Task: estimate the BLYP result for ordered PbS0.2Te0.8 (space group Immm).
Answer: formation energy -0.50 eV per atom

Task: estimate the DFT (r2SCAN) result for Mn4CoZnN2 (space group P-6m2).
Answer: formation energy -0.31 eV per atom

Task: estimate the r²SCAN+U result for MgZn4Co6O16 (space group Cm).
Answer: formation energy -1.34 eV per atom

Task: estimate the r²SCAN+D3(BJ) result for Al4NPAs2 (space group P-42m).
Answer: formation energy -0.68 eV per atom

Q: What does DFT (r2SCAN) give for Sc2Cu2Bi (space group P4/mbm)?
A: The formation energy is -0.38 eV per atom.

Q: What does rev-vdW-DF2 give for BiSeI (space group Pnma)?
A: The formation energy is -0.42 eV per atom.
Experimentally, it has a formation enthalpy of -0.3548 eV/atom (powder, 298 K, EMF of concentration cells).

Q: What does revTPSS give for Cr2AlC MAX phase (space group P63/mmc)?
A: The formation energy is -0.19 eV per atom.

Task: estimate the DFT (r2SCAN) result for Rb2Zn3PdF12 (space group R-3m).
Answer: formation energy -2.42 eV per atom